First-principles data

With r2SCAN meta-GGA, we obtain for rock salt gallium monoarsenide (Fm-3m) a heat of formation of -0.03 eV/atom. Measurements on GaAs (F-43m) find a formation enthalpy of -87.8 kJ/mol, or -0.455 eV per atom (at 298 K, by tin solution calorimetry).

Calculations on CaPd2Pt2Ag (Imm2) with r2SCAN meta-GGA yield a V/N of 17.7 Å3/atom.

With WC, we obtain for Pt₄Cu₃Al₃ (11-20) (P3m1) (film 6.2 angstroms in thickness) (remark: doubtful: it includes the strain energy of another functional's geometry) a surface energy σ of 1.68 J/m^2.

With r2SCAN meta-GGA, we obtain for lithium superoxide (Pbca) a convex hull distance ΔE_hull of 97 meV atom⁻¹, a cohesive energy (E_coh) of 3.35 eV/atom and a calculated density of 2.29 g/cm³.

With revTPSS, we obtain for AuIn2 (Fm-3m) a P-wave velocity of 3.14 km/s, a shear-wave speed of 1.45 km/s and a T_Debye of 171 K. When it is measured, the Debye temperature is 187 K (CaF2 type, calorimetric, from 1.4-4.2 K heat capacity, low-temperature calorimetry).

With r2SCAN meta-GGA, we obtain for ZrTa₂Co₉ (R-3m) a Drude plasma energy ħΩ_p of 2.66 eV, an rms band velocity at the Fermi level of 1.74 ×10⁵ m/s, a figure of merit ρ_0λ of 14.1 ×10⁻¹⁶ Ω m², a smallest intraband plasma frequency of 2.46 eV, a largest principal plasma frequency of 2.75 eV and a product of bulk resistivity and mean free path (ρ_0λ) along the optimal axis of 13.2 ×10⁻¹⁶ Ω m².

With HSE06 hybrid DFT, we obtain for YZr₅Zn₆ (001) (Immm) (film 21.2 angstroms in thickness) an electronic density of states near the Fermi level (within about 0.2 eV) of 0.473 states/eV per atom.

Calculations on TaS5 (P21/m) with r²SCAN with spin–orbit coupling (remark: The undoped crystal's own electrons and holes change the coefficient by 10 μV/K or more up to 10²¹ per cm³ at 300 K, up to 10²¹ at 600 K and up to 10²¹ at 900 K, and the second set's often at heavier doping and lower temperature too. Those values, of which some even have their sign reversed, hang on the overlap, and on giving electrons and holes the same relaxation time. r2SCAN can close a real gap. HSE06 gives these bands no gap) yield an undoped conductivity-to-relaxation-time ratio in the third most conductive principal direction at room temperature of 13 ×10¹⁸ per Ω m s, an undoped conductivity-to-relaxation-time ratio in the third most conductive principal direction at 600 K of 13 ×10¹⁸ per Ω m s and an undoped conductivity-to-relaxation-time ratio in the third most conductive principal direction at 900 K of 13 ×10¹⁸ per Ω m s.

With r2SCAN meta-GGA, we obtain for Lu3HgN (Pm-3m) a bandgap calculated with spin–orbit coupling (SOC) of 0.00 eV.

Calculations on valence-band holes in half-Heusler LiInSn with HSE06 with spin–orbit coupling yield a peak thermoelectric power factor per relaxation time at room temperature of 6.2 ×10¹⁰ W/(m K² s), a peak thermoelectric power factor per relaxation time at 600 K of 20 ×10¹⁰ W/(m K² s) and a peak thermoelectric power factor per relaxation time at 900 K of 37 ×10¹⁰ W/(m K² s).

With r2SCAN meta-GGA, we obtain for neutral arsenic on the phosphorus site (site 2 of 2) in La₆As₂P₃S (C2/m) (36-atom supercell, elemental reference states) a formation energy of 0.02 eV.

With vdW-DF2, we obtain for BaAsO₃ (Fm-3m) a minimum optical phonon frequency ω_min at the Γ point (imaginary modes negative) of -271.3 cm⁻¹.

With HSE06 hybrid DFT, we obtain for Cu₂MgGeTe₄ (I-42m) a heat of formation of -0.40 eV/atom.

Calculations on CuAu-type NbIr with DFT (PBE) yield a shear modulus (isotropic average) of 107 GPa, a polycrystalline Young's modulus E of 282 GPa, a Poisson's ratio (polycrystalline average) of 0.320, a C11 of 434 GPa, a C12 of 138 GPa and a C13 of 191 GPa. Experimentally, it has a Young's modulus of 268 GPa (L1_0).

Calculations on Na2HgSnCl6 (R3) with WC yield a V/N of 26.0 Å3/atom.

With r²SCAN+rVV10, we obtain for H₅IO₆ (P2₁/c) a calculated density of 3.54 g/cm³, an energy above the convex hull of competing phases of 34 meV atom⁻¹ and a cohesive energy (E_coh) of 3.25 eV/atom.

With r²SCAN+U, we obtain for K₂LiFeCl₆ (Fm-3m) a convex hull distance ΔE_hull of 9 meV atom⁻¹ and a calculated density of 2.46 g/cm³.

With r2SCAN meta-GGA, we obtain for iridium(VI) oxide (R-3c) an ε_2 at 0.5 eV excluding the intraband (Drude) term of 76, an ε_2 at 0.75 eV excluding the intraband (Drude) term of 54, an ε_2 at 1 eV excluding the intraband (Drude) term of 31, an ε_2 at 1.25 eV excluding the intraband (Drude) term of 17, an ε_2 at 1.5 eV excluding the intraband (Drude) term of 8.6 and an ε_2 at 2 eV excluding the intraband (Drude) term of 8.2.

Calculations on a neutral Te vacancy (next to 3 Sn) in a sheet of SnZnTe2 (36-atom cell) with HISS (remark: doubtful) yield a valence band maximum below the vacuum level of 5.93 eV.

Calculations on magnesium selenate (Pnma) (temperature: 300 K) with r2SCAN meta-GGA yield a phonon thermal conductivity of 3.0 W/(m K), a phonon thermal conductivity of the isotopically pure crystal of 3.0 W/(m K), a lattice contribution to the thermal conductivity with 100 nm grains of 2.4 W/(m K), a thermal diffusivity due to phonons of 1.3 mm²/s, a ρc_v of 2.37 MJ/(m³ K) and an anharmonic phonon linewidth as a percentage of phonon frequency (weighted by heat capacity) of 3.8.

With HSE06+BSE, we obtain for silicon(IV) oxide (Ama2) a binding energy E_b of the lowest-energy direct exciton of 1.447 eV and a RI at 589 nm (incl. excitons) of 1.504. In the lab, SiO2 (amorphous, fused quartz) shows a refractive index of 1.46 (visible). In the lab, SiO2 (α-quartz, P3121) shows an exciton binding energy of 0.6 eV (single crystal, approximate, absorption edge minus first exciton peak).

With r2SCAN meta-GGA, we obtain for Zn₆Mn₅Ge₂SiN₁₄ (P1) a computed VBM–CBM gap of 0.00 eV.

With r2SCAN meta-GGA, we obtain for LiCaIrH₆ (F-43m) an occupation n_5d per Ir atom of 8.2, an occupied Ir 5d band centre relative to the VBM of -1.05 eV, an occupation n_1s per H atom of 1.3 and an occupied H 1s band centre relative to the VBM of -2.13 eV.

Calculations on Hg₃Se₂Te (010) (Cc) (film 6.7 angstroms in thickness) with r²SCAN+D4+SOC (remark: doubtful: it includes the strain energy of another functional's geometry) yield a surface energy σ of 0.27 J/m^2.

With r2SCAN meta-GGA, we obtain for TaCu₂Au₃ (P4/mmm) an ε_1 at 633 nm of -12 and an imaginary part of the dielectric function at 633 nm of 13.

With r2SCAN meta-GGA, we obtain for Y3Ni7Al2 (R-3m) an abs. cross section per particle volume (small sphere in water, 400–700 nm) of 19 μm²/μm³ and an abs. cross section per particle volume (small sphere in water, 700–1350 nm) of 4.5 μm²/μm³.

Calculations on CaPd₂As (Pnma) with r2SCAN meta-GGA yield a resistivity–mean free path product along the worst axis of 48.9 ×10⁻¹⁶ Ω m².

Calculations on magnesium at the hafnium position complexed with magnesium at the hafnium position in monoclinic hafnium(IV) oxide (P2₁/c) with HSE06 hybrid DFT (remark: the host may rearrange around Mg_Hf–Mg_Hf(+1); a lower state of Mg_Hf–Mg_Hf(+1) may be missing; shallow levels aren't counted) yield a highest stable charge state of 1 e.

Calculations on YPd5Al4 (P4/mmm) (on the lattice of ScPd5Al4) with PET-OMat-S (machine-learned potential) yield a C44 of 66.79 GPa, a Poisson's ratio from the Hill-averaged bulk and shear moduli of 0.352, a speed of sound (longitudinal, polycrystalline) of 5.232 km/s, a speed of sound (shear waves, polycrystal) of 2.501 km/s and a Debye temperature Θ_D from the average sound velocity of 337.6 K.

Calculations on CdIn₄P₄Se (R3m) with r²SCAN+rVV10 with HSE06 band edges yield a Fermi-level limit for hole doping measured upward from the top of the valence band of 0.47 eV and a depth of the n-type pinning level below E_C of -0.11 eV.

Calculations on C₂₂H₁₆N₂O₁₂ (P-1) with r²SCAN+rVV10 yield a convex hull distance ΔE_hull of 184 meV atom⁻¹, a cohesive energy (E_coh) of 5.31 eV/atom and a calculated density of 1.75 g/cm³.

With TASK, we obtain for Pb2Nb2O3(SeO3)4 (C2/c) (on the r2SCAN structure) a computed VBM–CBM gap of 3.53 eV. Experiment gives Pb2Nb2O3(SeO3)4 (monoclinic) a band gap of 3.15 eV.